Ni₃Sb₄O₆F₆ (I4̄3m, #217), neutral O vacancy (V(O)), O-rich conditions
functional: r²SCAN+U
change in net magnetic moment: 0.0 μB

Eu₂Mn(BO₃)₂ (C2/m, #12)
functional: r²SCAN+U
m*_h,a: 6.2 mₑ
b-axis hole mass m_h,b: 12 mₑ

BS (P3̄m1, #164)
functional: r²SCAN+rVV10
exfoliation energy: 16.7 meV Å⁻²
E_exf: 34 meV/atom
exfoliation energy from a more stable stacking: 18.2 meV Å⁻²
ionisation energy of the monolayer: 6.13 eV

KNO₃ (R3m, #160)
functional: r²SCAN
mean atomic volume: 15.1 A^3/atom
measured: volume = 15.92 Å³/atom (diffraction)

LiAgSO₄ (I4̄, #82)
functional: r²SCAN
bulk modulus B: 49 GPa

La₃Ir₂ (R3̄, #148)
functional: r²SCAN
R(450 nm): 53 %
R(550 nm): 55 %
R(633 nm): 52 %
R(650 nm): 51 %

francisite-type BiCu₃O₂(SeO₃)₂I
functional: r²SCAN+rVV10
average on-site harmonic force constant for bismuth: 159 N/m
average on-site harmonic force constant for copper: 200 N/m
average on-site harmonic force constant for selenium: 517 N/m
average on-site harmonic force constant for iodine: 43 N/m
average on-site harmonic force constant for oxygen: 216 N/m

La2HfPt4Ge3 (P-4m2)
functional: r²SCAN
per-atom electron population of the occupied La(5d) states: 2.1
DOS-weighted average of E − E_F over occupied La 5d states: -2.63 eV
per-atom electron population of the occupied La(4f) states: 0.2
DOS-weighted average of E − E_F over occupied La 4f states: -2.15 eV
per-atom electron population of the occupied Hf(5d) states: 2.9
DOS-weighted average of E − E_F over occupied Hf 5d states: -2.90 eV